AlN, germanium dopant on an aluminum site next to an yttrium dopant on an aluminum site (Ge(Al)–Y(Al))
functional: DFT-HSE06
remark: shallow levels aren't counted
most positive stable net charge: 1 e

IrNiRh (Imm2)
functional: DFT-r2SCAN
unscreened Drude ħω_p: 5.87 eV
minimum unscreened ħω_p over polarizations: 5.32 eV
localized surface plasmon resonance quality factor −ε_1/ε_2 at 633 nm: 0.89
absorptance averaged over the solar spectrum in the opaque limit: 21 %
luminous transmittance of a 10 nm thick film: 11 %
spectral width of the hyperbolic regime: 0.00 eV

RbSrPuBr6 (P-31c)
functional: DFT-HSE06
calculated electronic band gap: 3.5 eV

AgSeY₂ (R-3m)
functional: r2SCAN+rVV10
density of states at the Fermi energy: 0.62 per eV per atom

Ag on amorphous ZrO2
functional: DFT-r2SCAN
remark: a learned potential made the glass
work function of the separated electrode: 4.051 eV
unrelaxed W_sep: 0.507 J m-2

FeIr₄Rh₂Ru (P4/mmm)
functional: DFT-r2SCAN
shear modulus: 178 GPa
Young's modulus E: 449 GPa
Poisson's ratio: 0.26
mass per unit volume: 17.1 g cm⁻³
incompressibility K: 311 GPa
A_U: 0.38

Fm-3m Ir(110)/Im-3m W(110)
functional: r2SCAN+rVV10
work of separation: 6.19 J m-2
shortest distance across the interface: 2.53 Å
contact potential difference Φ(Ir) − Φ(W): 0.02 eV

I₇Nb₃Te (P6₃mc)
functional: r2SCAN+rVV10
exfoliation energy: 18.0 meV Å⁻²
exfoliation energy E_exf: 83 meV per atom
work function difference ΔΦ between the two faces of the monolayer: 0.66 eV
overall nucleus-to-nucleus thickness of the 2D sheet: 3.94 Å
single-layer strain on separation from the parent crystal: 0.0 %

N₂TiZn (I-42d)
functional: DFT-HSE06
calculated largest spacing between adjacent energy levels near the Fermi level: 2.736 eV
calculated energy gap between occupied and unoccupied states: 2.736 eV

C₁₂H₁₆Br₂N₂Na₂O₇S₂ (C2), mobile holes (h⁺)
functional: HSE06 + spin-orbit coupling
remark: The holes are so heavy that they may hop rather than move in bands, which the calculation assumes
S (600 K, doping 1e+18 cm⁻³): 782 μV K⁻¹
S (600 K, doping 1e+19 cm⁻³): 584 μV K⁻¹
S (600 K, doping 1e+20 cm⁻³): 384 μV K⁻¹
S (600 K, doping 1e+21 cm⁻³): 176 μV K⁻¹

AgAlS₄Si (I-4), mobile holes (h⁺)
functional: HSE06 + spin-orbit coupling
S (300 K, doping 1e+18 cm⁻³): 710 μV K⁻¹
S (300 K, doping 1e+19 cm⁻³): 513 μV K⁻¹
S (300 K, doping 1e+20 cm⁻³): 319 μV K⁻¹
S (300 K, doping 1e+21 cm⁻³): 148 μV K⁻¹

thortveitite-type O₇Si₂Y₂
functional: SevenNet-0 (machine-learned potential)
volume per atom: 13 A^3/atom
observed: volume = 12.92 Å³/atom (280 K, diffraction)

AgHgSr₂ (Amm2)
functional: DFT-r2SCAN
density of states at the Fermi energy: 0.65 per eV per atom

As₂Ge₂Sr (R-3m)
functional: DFT-r2SCAN
shear modulus: 39 GPa
Young's modulus E: 93 GPa

CrS₆Zr₃ (R-3)
functional: DFT-r2SCAN
B_0: 57 GPa

La3AgIn2 (P4/mmm)
functional: DFT-r2SCAN
volume per atom: 30 A^3/atom

GeSi10C3 (R3m)
functional: rev-vdW-DF2
unit-cell parameter a: 3.644 Å
c: 61.99 Å
mass per unit volume: 2.722 g cm⁻³
average nearest-neighbor distance: 2.111 Å

LiPoTl (P4/nmm)
functional: DFT-HSE06
calculated electronic band gap: 1.1 eV

PSnTe₂Y₄ (Imma)
functional: DFT-HSE06
formation energy per atom: -1.4 eV per atom

WC-type TeZr
functional: r2SCAN + spin-orbit coupling
remark: The undoped crystal's own electrons and holes change the coefficient by 10 μV/K or more up to 10²⁰ per cm³ at 300 K, up to 10²⁰ at 600 K and up to 10²¹ at 900 K, and the second set's often at heavier doping and lower temperature too. Those values hang on the overlap, and on giving electrons and holes the same relaxation time. r2SCAN can close a real gap. HSE06 gives these bands no gap
ratio of a-axis electrical conductivity to relaxation time at room temperature without doping: 15 ×10¹⁸ per Ω m s
ratio of a-axis electrical conductivity to relaxation time at 600 K without doping: 21 ×10¹⁸ per Ω m s
ratio of a-axis electrical conductivity to relaxation time at 900 K without doping: 30 ×10¹⁸ per Ω m s
intrinsic electrical conductivity in the c direction divided by the relaxation time at room temperature: 25 ×10¹⁸ per Ω m s
intrinsic electrical conductivity in the c direction divided by the relaxation time at 600 K: 28 ×10¹⁸ per Ω m s
intrinsic electrical conductivity in the c direction divided by the relaxation time at 900 K: 34 ×10¹⁸ per Ω m s

C₃H₅N₃S (P2₁/c)
functional: r2SCAN+rVV10
C46: 2.5 GPa

BaCoP₂V (I-4m2), P = 6 GPa
functional: PBEsol+DMFT
max. long-lived d moment (PM state): 0.576 Bohr magnetons
largest instantaneous d-shell magnetic moment: 1.935 Bohr magnetons
ratio of the quasiparticle effective mass to the band mass: 1.534

Sc5AgGa4 (P4/mmm)
functional: DFT-r2SCAN
Sc 3d PDOS per atom integrated over occupied states: 1.9
occupied Sc 3d band center relative to the Fermi level: -1.97 eV
Ag 4d PDOS per atom integrated over occupied states: 9.7
occupied Ag 4d band center relative to the Fermi level: -5.34 eV
Ga 4s PDOS per atom integrated over occupied states: 1.2
occupied Ga 4s band center relative to the Fermi level: -6.77 eV

AgCd2GaSe4 (I-42m), holes
functional: r2SCAN + spin-orbit coupling
remark: The undoped crystal's own electrons and holes change the coefficient by 10 μV/K or more up to 10¹⁸ per cm³ at 900 K, and the second set's often at heavier doping and lower temperature too. Those values hang on the gap, and on giving electrons and holes the same relaxation time. r2SCAN usually makes a gap too narrow. HSE06 gives these bands a gap of 1.39 eV
peak relaxation-time-normalized power factor at room temperature: 9.0 ×10¹⁰ W/(m K² s)
peak relaxation-time-normalized power factor at 600 K: 26 ×10¹⁰ W/(m K² s)
peak relaxation-time-normalized power factor at 900 K: 40 ×10¹⁰ W/(m K² s)